{"compound": "MgBeF4", "space_group": "Cmcm", "method": "r²SCAN+rVV10", "minimum optical vibrational frequency [cm⁻¹]": 145, "highest phonon frequency at Γ with the non-analytical term correction [cm⁻¹]": 1003, "total hyperbolic bandwidth [cm⁻¹]": 547}
{"compound": "scheelite-type zirconium orthogermanate", "method": "PBEsol", "C33 [GPa]": 323.8, "C44 [GPa]": 75.14, "Poisson's ratio (Voigt–Reuss–Hill average)": 0.319, "v_L (polycrystal) [km/s]": 7.561, "aggregate shear-wave velocity V_S [km/s]": 3.899, "Debye temperature derived from elastic moduli [K]": 595.3}
{"compound": "ScCuS2", "space_group": "P3m1", "method": "PBEsol", "formation energy from the elements [eV/atom]": -1.36}
{"compound": "α-diplatinum silicide", "method": "PBEsol", "K_0 [GPa]": 231}
{"compound": "Y2U2S3", "space_group": "R-3m", "method": "HSE06", "volumetric mass density [g/cm^3]": 9.03}
{"compound": "tetragonal silicon(IV) sulfide", "system": "-3% (001) biaxial strain", "method": "PBE", "strain-induced change in total energy [meV/atom]": 3.508, "half-trace of the in-plane stress tensor (compression negative) [GPa]": -0.734}
{"compound": "γ-titanium monoaluminide", "system": "-1.5% (001) biaxial strain", "method": "EAM (force field)", "strain-induced change in total energy [meV/atom]": 4.554, "half-trace of the in-plane stress tensor (compression negative) [GPa]": -2.992}
{"compound": "CuSe2Br", "space_group": "P21/c", "method": "HSE06", "calculated lowest direct bandgap [eV]": 1.68}
{"compound": "Na2ZnGeO4", "space_group": "Pc", "method": "r²SCAN", "total magnetic moment per atom [μB/atom]": 0.00}
{"compound": "alpha-V2O5", "space_group": "Pmmn", "method": "r²SCAN+D3", "volumetric mass density [g/cm^3]": 3.47, "decomposition energy (negative if stable) [meV/atom]": -50, "experiment": "density 3.357 g/cm³"}
{"compound": "NaCl-type barium monosulfide", "system": "-0.8% (110) biaxial strain", "method": "PBEsol", "minimum optical phonon frequency ω_min at the Γ point (imaginary modes negative) [cm⁻¹]": 145.7, "average ε_∞": 5.074, "static refractive index n(0) averaged over directions": 2.252, "experiment": "unstrained BaS (B1, rock salt, Fm-3m): refractive index 2.155 (at 589 nm); unstrained BaS (rock-salt, Fm-3m): electronic permittivity 4.64"}
{"compound": "Fe4AlGe3", "space_group": "R3", "system": "double counting: fixed, kelvin: 600", "method": "PBEsol+DMFT at 600 K with a fixed double counting, paramagnetic", "band gap of the paramagnetic state from DMFT [eV]": 0.0, "DMFT mass enhancement 1/Z": 2.2, "DMFT Sommerfeld coefficient per mole of formula units [mJ/(mol K²)]": 74.6, "largest screened local moment along one axis from paramagnetic DMFT [Bohr magnetons]": 0.9, "largest single-axis instantaneous local moment from dynamical mean-field theory [Bohr magnetons]": 1.91}
{"compound": "Tl4ICl3", "space_group": "R3m", "method": "r²SCAN+rVV10", "volumetric mass density [g/cm^3]": 6.52, "energy of cohesion [eV/atom]": 2.87}
{"compound": "HfS2 (hafnium(IV) sulfide)", "space_group": "R-3m", "method": "HSE06", "calculated bandgap [eV]": 2.09, "experiment": "HfS2 (1T layered, P-3m1): band gap 2.0 eV"}
{"compound": "AgAlS2 (silver aluminum disulfide)", "space_group": "Pmc21", "method": "HSE06", "formation energy from the elements [eV/atom]": -0.89}
{"compound": "B20 PtAl", "space_group": "P213", "method": "PBEsol", "unit cell dimension a [Å]": 4.868, "volumetric mass density [g/cm^3]": 12.78, "mean nearest-neighbor separation [Å]": 2.596, "minimum first-shell coordination distance d_min of Al [Å]": 2.596, "first-shell Al bond distance (max.) [Å]": 2.613, "experiment": "a = 4.863 Å (FeSi type, powder XRD with LaB6 standard), density 12.8 g/cm³ (X-ray)"}
{"compound": "Ag2ZnTiS4", "space_group": "I-4", "method": "r²SCAN+rVV10", "volume [Å3/atom]": 21.5}
{"compound": "Al11Ga21In4N36:Hg", "method": "VASP (PBE)", "defect level above the VBM [eV]": 0.4776, "hole capture barrier [eV]": 0.299, "DLTS peak temperature T_m [K]": 269, "PL emission energy [eV]": 2.75}
{"compound": "antifluorite dirubidium selenide", "space_group": "Fm-3m", "system": "2 GPa", "method": "PBEsol+D3+SOC", "calculated direct band gap [eV]": 2.398}
{"compound": "La3Mg2Ag3Cd", "space_group": "Amm2", "method": "r²SCAN", "logarithmic moment ω_log of the Eliashberg spectral function at the r2SCAN level [meV]": 8.5, "London magnetic penetration depth of the defect-free crystal from r2SCAN [nm]": 79, "clean-limit coherence length (r2SCAN) [nm]": 106, "relative spread of the superconducting gap Δ_k across the Fermi surface in r2SCAN [%]": 21, "electron–phonon coupling constant times mean square phonon energy in r2SCAN [meV²]": 82, "thermodynamic critical field H_c at 0 K [mT]": 30}
{"compound": "ZrPtS4", "space_group": "P2/m", "system": "uniaxial strain ∥ [010]: +1%", "method": "PET-OMAD-S+D3(BJ) (machine-learned potential)", "strain-induced change in total energy [meV/atom]": 0.852, "uniaxial stress (+ tensile, − compressive) [GPa]": 1.425}
{"compound": "KAlH2F2", "space_group": "Pc", "method": "r²SCAN+rVV10", "calculated bandgap [eV]": 5.92}
{"compound": "Rb3SbSe3", "space_group": "P213", "method": "HSEsol", "formation energy from the elements [eV/atom]": -1.05}
{"compound": "TlAsSe2", "space_group": "Cm", "method": "HSE06", "calculated bandgap [eV]": 0.49}
{"compound": "Li2SnI6", "space_group": "P-31m", "method": "r²SCAN+rVV10", "formation energy from the elements [eV/atom]": -0.82}
{"compound": "Br2O (bromine(I) oxide)", "space_group": "I41/amd", "method": "r²SCAN+rVV10", "volume [Å3/atom]": 23.3}
{"compound": "NiAs2 (nickel diarsenide)", "space_group": "Pa-3", "system": "at the lattice parameters of PtAs2", "method": "PBEsol", "density of electronic states g(E) within roughly 0.4 eV on either side of the Fermi level [states/eV per atom]": 0.391}
{"compound": "ReC2", "space_group": "P63/mmc", "system": "at the lattice parameters of ReB2", "method": "PBEsol", "(ρλ)_c [10⁻¹⁶ Ω m²]": 3.588}
{"compound": "BaLaNi3As3O", "space_group": "P4/nmm", "method": "r²SCAN", "total magnetic moment per atom [μB/atom]": 0.00}
{"compound": "PbThF6", "space_group": "P-6", "method": "r²SCAN with spin-orbit coupling", "VBM spin splitting (r2SCAN) [meV]": 0.000, "r2SCAN Rashba coefficient α_R at the valence band maximum [eV Å]": 0.00, "CBM spin splitting (r2SCAN) [meV]": 326, "valley splitting at the valence band maximum (r2SCAN) [meV]": 0.000}
{"compound": "MgHgSeTe", "space_group": "R3m", "method": "PBEsol", "remark": "without LO-TO splitting", "top zone-centre optical mode [cm⁻¹]": 248}
{"compound": "Ge2TeI2", "space_group": "R-3m", "method": "HSE06", "calculated lowest direct bandgap [eV]": 1.66}